Computed values

Q: What does r²SCAN give for Ni₆CaSb₄ (#187)?
A: The average volume per atom is 16 Å^3/atom.

Task: estimate the r²SCAN result for Au₈Mg₃ (#12).
Answer: volume-normalized absorption cross section of a small nanosphere in water (400–700 nm) 24 μm²/μm³ and volume-normalized absorption cross section of a small nanosphere in water (700–1350 nm) 2.5 μm²/μm³

Task: estimate the r²SCAN result for Hf4In3 (P6/mmm).
Answer: elastic constant C11 232 GPa, elastic constant C12 61.5 GPa, elastic constant C13 53.9 GPa, elastic constant C33 213 GPa and elastic constant C44 73.0 GPa

Q: What does r2SCAN+rVV10 give for amorphous (TeO₂)₀.₈(Li₂O)₀.₁₅(Nb₂O₅)₀.₀₅ (remark: a learned potential made the glass; this method failed its lab check; its conductivities tend to be low)?
A: The AF thermal conductivity at 100 K is 0.304 W/(m·K), the AF thermal conductivity at 150 K is 0.398 W/(m·K), the AF thermal conductivity at 200 K is 0.465 W/(m·K), the AF thermal conductivity at 250 K is 0.513 W/(m·K), the AF thermal conductivity at 400 K is 0.592 W/(m·K) and the AF thermal conductivity at 500 K is 0.616 W/(m·K).

Task: estimate the r²SCAN result for SnMgAg₂S₄ (#111) (at 300 K).
Answer: phonon frequency below which 50% of the heat is carried for a grain size of 100 nm 60 cm⁻¹ and phonon frequency below which 90% of the heat is carried for a grain size of 100 nm 165 cm⁻¹

Task: estimate the r²SCAN result for the (001) surface of Rb₂AgS₃C₃N₃ (#14) (S-terminated, with Ag beneath).
Answer: azimuthally averaged tensile surface stress 0.0 N/m

Q: What does r2SCAN+rVV10 shifted to the HSE06 gap give for Bi₂NdRb₃Se₆ (#12) (remark: 4f levels left out)?
A: The calculated absorption onset relative to the band gap is 0.38 eV, the lowest photon energy with direct absorption coefficient α_dir ≥ 10 μm⁻¹ is 3.00 eV, the direct absorption coefficient at 589 nm is 0.00 per μm and the ideal solar cell efficiency for a 0.5 μm thick absorber with direct absorption only is 5.1 %.

Q: What does rMS-RPBEl give for GaCe (#63) (+1% biaxial strain in the (001) plane)?
A: The electronic density of states near the Fermi level (within about 0.2 eV) is 1.898 states/eV per atom, the average band velocity magnitude at EF is 1.040 10⁵ m/s, the near-EF spin polarization is 71.12 % and the maximum local spin moment is 0.817 μB.

Task: estimate the r²SCAN result for RhCr (#65).
Answer: MFA critical temperature Tc 1660 K, Weiss temperature -1580 K and total magnon bandwidth W_mag 374 meV

Task: estimate the AM05 result for Fe₃N₂ (#167) (spins 120° order).
Answer: magnetic moment 0.0 μ_B/atom

Q: What does r²SCAN give for HfCu₃Se₄ (#215)?
A: The density of electronic states at εF is 0.96 per eV per atom.

Task: estimate the r2SCAN+rVV10 with HSE06 band edges result for lithium incorporated on the zinc sublattice in ZnHgSe₂ (#33) (in the growth that favours it most).
Answer: ΔEf(q = +1) with the Fermi energy at the VBM 1.27 eV, ΔEf(q = 0) with the Fermi energy at the VBM 0.76 eV and ΔEf(q = -1) with the Fermi energy at the VBM 0.81 eV

Task: estimate the r²SCAN result for AuMn₂MgN (#123).
Answer: density of electronic states at εF 0.35 per eV per atom

Q: What does r²SCAN give for Sc3Co7Ni2 (R-3m)?
A: The product of resistivity and electron mean free path along the least favourable axis is 13.3 ×10⁻¹⁶ Ω m² and the transport spin polarization is 44 %.

Q: What does r²SCAN give for GaRu₄Mn₂Ge (#166) (remark: metallic, and in good metals electrons carry most of the heat)?
A: The ratio of bulk to shear moduli (K/G) is 1.76, the longitudinal elastic wave velocity (vl) is 6.29 km s⁻¹, the speed of sound (transverse waves) is 3.57 km s⁻¹, the average speed of sound is 3.97 km s⁻¹, the Debye temperature is 500 K and the amorphous limit of the lattice thermal conductivity is 1.3 W/(m·K).

Task: estimate the r2SCAN+rVV10 result for Co (Fm-3m).
Answer: average volume per atom 11 Å^3/atom
Experiment gives Co (Fm-3m) a volume of 11.13 Å³/atom (291 K, diffraction).

Task: estimate the r2SCAN+rVV10 result for AgCe₂Br₈ (#12).
Answer: average Bader charge of Ag 0.62 e, average Bader charge of Ce 2.01 e and average Bader charge of Br -0.58 e

Q: What does r²SCAN give for In₇P₂As₂Sb₃ (#160)?
A: The average volume per atom is 30 Å^3/atom.

Q: What does HSE give for Ti₅Sc (#189) (on the lattice of ScZr5)?
A: The calculated energy band gap is 0.0 eV.

Q: What does r2SCAN+rVV10 give for TaTl₂RbBr₈ (#10)?
A: The convex hull distance ΔE_hull is 75 meV per atom, the cohesive energy of the solid is 3.28 eV/atom, the density is 5.18 g/cm^3 and the ΔEf with SOC is -1.105 eV/atom.

Q: What does r2SCAN with HSE06 band edges give for a film of PdPb₂ on 4H-SiC(0001) (remark: this method failed its lab check)?
A: The Ec − EF at the interface is 1.39 eV and the EF − Ev at the interface is 1.75 eV.

Q: What does r2SCAN+rVV10 give for ethylene glycol (C₂H₆O₂) (remark: without LO-TO splitting)?
A: The highest phonon wavenumber at q = 0 (without LO–TO splitting) is 3340 cm⁻¹.

Q: What does r2SCAN+rVV10 give for CaSnGeCl6 (P42nm)?
A: The EFG tensor eigenvalue Vzz for Ge is -1.31 ×10²¹ V/m², the EFG asymmetry parameter η at the Ge site is 0.08, the absolute value of eQV_zz/h at the germanium nucleus is 6.20 MHz and the highest Ge NQR frequency is 1.03 MHz.

Task: estimate the HSE06 with independent particles, at long wavelengths result for SnAgF₆ (#2).
Answer: Δn(ω→0) (IPA on HSE06 bands) 0.085 and HSE06 independent-particle refractive index in the long-wavelength limit 1.49

Task: estimate the r²SCAN result for a film of WSi₂ on GaN(000-1).
Answer: interface energy per unit area 2.25 J/m²

Q: What does r²SCAN give for CuIr₇ (#225)?
A: The modulus of elasticity in shear is 176 GPa, the modulus of elasticity is 451 GPa, the negative ratio of transverse to axial strain is 0.28, the density is 20.9 g/cm^3, the bulk modulus (K) is 346 GPa and the elastic anisotropy index Aᵁ is 0.35.

Q: What does r²SCAN give for TiTaN2 (P4/mmm)?
A: The incompressibility is 328 GPa.

Task: estimate the HSE06+D3 result for CClF₃ (#36) (at 4 GPa).
Answer: average volume per atom 13 Å^3/atom

Task: estimate the PET-OMAD-S (machine-learned potential) result for GaPtSr (#187).
Answer: lowest optical phonon frequency at Γ (imaginary shown as negative) 76.96 cm⁻¹

Q: What does r²SCAN give for Rh3Te2 (Cmcm)?
A: The Rh RMS displacement per axis at 298 K is 0.085 Å and the Te RMS displacement per axis at 298 K is 0.075 Å.

Q: What does r2SCAN with HSE06 band edges give for an oxygen vacancy in CsYSe₂O₈ (#164) (site 2d at 1/3 2/3 0.09, in equilibrium with the phases into which the crystal would decompose) (remark: further charges may be stable; The perfect crystal gains by a distortion that a defect or a carrier set off in another calculation, so it is probably unstable at 0 K, and these numbers are for the undistorted form)?
A: The ΔEf(q = +2) with the Fermi energy at the VBM is -0.94 eV, the ΔEf(q = +1) with the Fermi energy at the VBM is -0.87 eV and the ΔEf(q = 0) with the Fermi energy at the VBM is 0.17 eV.

Q: What does r²SCAN give for Np₃MgRb₂O₁₂ (#166)?
A: The electron DOS mass mde is 28 m₀, the effective conduction band density of states (300 K) is 3.7e+21 cm^-3, the energy separation to the next conduction band of the same spin is 0.00 eV, the exchange splitting between the conduction band minima of the two spin channels is 0.00 eV, the valence-band density-of-states effective mass is 22 m₀ and the effective DOS Nv (T = 300 K) is 2.6e+21 cm^-3.